Computed values

Crystal & Space group & Functional & Result & measured \\
\hline
ZrCo₂Sn₂ & Pmmn, No. 59 & r2SCAN meta-GGA & largest spin magnetic moment in an atom-centered sphere 1.19 Bohr magnetons & - \\
K₂CoO₂ & P2₁/c, No. 14 & r2SCAN+U & largest spin magnetic moment in an atom-centered sphere 2.29 Bohr magnetons; energy difference E_non-AM − EAM between the most stable non-altermagnetic and altermagnetic orders -41 meV per magnetic atom & - \\
MnRhPtCu & Pmmm, No. 47 & r2SCAN meta-GGA & largest spin magnetic moment in an atom-centered sphere 3.87 Bohr magnetons & - \\
Bi₂MnGeS₆ & R3, No. 146 & r2SCAN meta-GGA & largest spin magnetic moment in an atom-centered sphere 4.16 Bohr magnetons & - \\
FeNi₂Ir & I4̄m2, No. 119 & r2SCAN meta-GGA & largest spin magnetic moment in an atom-centered sphere 3.12 Bohr magnetons & - \\
In3Zr3TiSe8 & R-3m & r2SCAN+rVV10 & largest spin magnetic moment in an atom-centered sphere 0.91 Bohr magnetons & - \\
NaLi3Np2S6 & C2/m & r2SCAN meta-GGA & largest spin magnetic moment in an atom-centered sphere 2.85 Bohr magnetons & - \\
CmBS₃ & Pna2₁, No. 33 & r2SCAN meta-GGA & largest spin magnetic moment in an atom-centered sphere 6.75 Bohr magnetons; average spin splitting in the highest 1 eV of occupied states 0.016 eV; average spin splitting in the lowest 1 eV of unoccupied states 0.009 eV; energy difference E_non-AM − EAM between the most stable non-altermagnetic and altermagnetic orders 0.1 meV per magnetic atom & - \\
GdInTeSe & R3m, No. 160 & r2SCAN+rVV10 & largest spin magnetic moment in an atom-centered sphere 7.00 Bohr magnetons & - \\
SrCoZr2N4 & Cmcm & r2SCAN meta-GGA & largest spin magnetic moment in an atom-centered sphere 1.86 Bohr magnetons & - \\
MgCrIr2 & P4/mmm & r2SCAN meta-GGA & largest spin magnetic moment in an atom-centered sphere 2.42 Bohr magnetons & - \\
Hf₂CoGa & P2₁/m, No. 11 & r2SCAN meta-GGA & largest spin magnetic moment in an atom-centered sphere 0.92 Bohr magnetons & - \\
Rb₂KAgF₆ & I4/m, No. 87 & r2SCAN meta-GGA & largest spin magnetic moment in an atom-centered sphere 0.97 Bohr magnetons & - \\
V3NiGa4 & Pmn21 & r2SCAN meta-GGA & largest spin magnetic moment in an atom-centered sphere 1.56 Bohr magnetons; energy difference E_non-AM − EAM between the most stable non-altermagnetic and altermagnetic orders -28 meV per magnetic atom & - \\
Sc₈RhGa₂ & C2/m, No. 12 & r2SCAN meta-GGA & largest spin magnetic moment in an atom-centered sphere 0.44 Bohr magnetons & - \\
Cr6RuSi & Pm-3 & r2SCAN meta-GGA & largest spin magnetic moment in an atom-centered sphere 1.86 Bohr magnetons & - \\
Bi₄MnSe₇ & Cm, No. 8 & r2SCAN+rVV10 & largest spin magnetic moment in an atom-centered sphere 4.34 Bohr magnetons & - \\
SrMnOSe & P21/m & r2SCAN meta-GGA & largest spin magnetic moment in an atom-centered sphere 3.58 Bohr magnetons & - \\
KReOBr₄ & C2/m, No. 12 & r2SCAN+rVV10 & largest spin magnetic moment in an atom-centered sphere 0.78 Bohr magnetons & - \\
K2FeTeO6 & R-3m & r2SCAN+U & largest spin magnetic moment in an atom-centered sphere 3.74 Bohr magnetons & - \\
Hf₅MoFe₄ & P4/mmm, No. 123 & r2SCAN meta-GGA & largest spin magnetic moment in an atom-centered sphere 1.40 Bohr magnetons & - \\
LiY₂MnS₅ & Cmc2₁, No. 36 & r2SCAN meta-GGA & largest spin magnetic moment in an atom-centered sphere 3.42 Bohr magnetons; energy difference E_non-AM − EAM between the most stable non-altermagnetic and altermagnetic orders -85 meV per magnetic atom & - \\
Ba₃Bi₂MnO₉ & P3̄m1, No. 164 & r2SCAN+U & largest spin magnetic moment in an atom-centered sphere 3.26 Bohr magnetons & - \\
U(PO4)F2 & Pmmn & r2SCAN+rVV10 & largest spin magnetic moment in an atom-centered sphere 0.84 Bohr magnetons & - \\
YMn₆Sn₄Ge₂ & P6/mmm, No. 191 & r2SCAN meta-GGA & largest spin magnetic moment in an atom-centered sphere 3.49 Bohr magnetons; energy difference E_non-AM − EAM between the most stable non-altermagnetic and altermagnetic orders -75 meV per magnetic atom & ordered moment 2.19 μB (hexagonal, Ge on 2c, single crystal, for Mn, 1.5 K, single-crystal neutron diffraction) \\
KMoCl6 & Cm & r2SCAN+U+rVV10 & largest spin magnetic moment in an atom-centered sphere 0.76 Bohr magnetons & - \\
Sc₆MgAl₃ & P2₁/m, No. 11 & r2SCAN meta-GGA & largest spin magnetic moment in an atom-centered sphere 0.30 Bohr magnetons & - \\
Gd₂Ge₂O₇ & C2/m, No. 12 & r2SCAN meta-GGA & largest spin magnetic moment in an atom-centered sphere 6.86 Bohr magnetons & - \\
CeCoGe2 & Cmcm & r2SCAN meta-GGA & largest spin magnetic moment in an atom-centered sphere 0.84 Bohr magnetons & - \\
MnSnWO₆ & P3̄1c, No. 163 & r2SCAN+U & largest spin magnetic moment in an atom-centered sphere 4.34 Bohr magnetons; average spin splitting in the highest 1 eV of occupied states 0.014 eV; average spin splitting in the lowest 1 eV of unoccupied states 0.011 eV & - \\
TlMnBr₃ & Pnma, No. 62 & r2SCAN+U+rVV10 & largest spin magnetic moment in an atom-centered sphere 4.52 Bohr magnetons; average spin splitting in the highest 1 eV of occupied states 0.011 eV; average spin splitting in the lowest 1 eV of unoccupied states 0.007 eV; energy difference E_non-AM − EAM between the most stable non-altermagnetic and altermagnetic orders 0.1 meV per magnetic atom & - \\
CdMn2O4 & I41/amd & r2SCAN+U & largest spin magnetic moment in an atom-centered sphere 3.35 Bohr magnetons; average spin splitting in the highest 1 eV of occupied states 0.090 eV; average spin splitting in the lowest 1 eV of unoccupied states 0.016 eV & - \\